MnAl2O4 spinel: theory against experiment

Curie-Weiss temperature
- experiment: -143 K (spinel)
- calculated, r²SCAN: -158 K

Shear modulus
- experiment: 88.7 GPa (single crystal, Brillouin scattering)
- calculated, PBE+U: 78.9 GPa
- calculated, GGA-PBE: 75.1 GPa
- calculated, r²SCAN: 83 GPa
- calculated, RPBE: 73.7 GPa
- calculated, PBE0: 85.7 GPa
- calculated, SCAN: 83.4 GPa
- calculated, optB86b-vdW: 75.4 GPa
- calculated, LDA: 77.5 GPa
- calculated, HSEsol: 86.4 GPa
- calculated, optB88-vdW: 76.7 GPa
- calculated, BLYP: 77.9 GPa
- calculated, HSE06: 85.7 GPa
- calculated, GGA-PBEsol: 75.6 GPa
- calculated, vdW-DF3-opt2: 76.3 GPa

Heat capacity at 300 K
- experiment: 30.2 cal/(mol K) (heat capacity, spinel, 298 K)
- experiment: 124.63 J/(mol K) (heat capacity, 298 K)
- calculated, r2SCAN+U, quasi-harmonic to first order, at constant pressure, with the electrons' part, if any: 121.8 J/(K mol MnAl2O4)

Lattice constant a
- experiment: 8.271 Å (spinel)
- calculated, r²SCAN: 8.189 Å
- calculated, rev-vdW-DF2: 8.231 Å
- calculated, B3LYP: 8.243 Å
- calculated, HSE06: 8.192 Å
- calculated, r2SCAN+D4: 8.174 Å
- calculated, GGA-PBEsol: 8.184 Å
- calculated, PBE0: 8.192 Å
- calculated, r2SCAN+U: 8.209 Å
- calculated, LDA: 8.093 Å
- calculated, r2SCANh: 8.174 Å
- calculated, GGA-PBE: 8.263 Å
- calculated, r2SCAN+rVV10: 8.179 Å
- calculated, MS2: 8.192 Å
- calculated, vdW-DF2: 8.365 Å

Néel temperature
- experiment: 40 K (spinel)
- calculated, r²SCAN: 70 K

Thermal expansion at 300 K
- experiment: 7.18 10⁻⁶/K (spinel)
- calculated, r2SCAN+U, quasi-harmonic to first order: 5.7 10⁻⁶/K
- calculated, r2SCAN+U: 5.8 10⁻⁶/K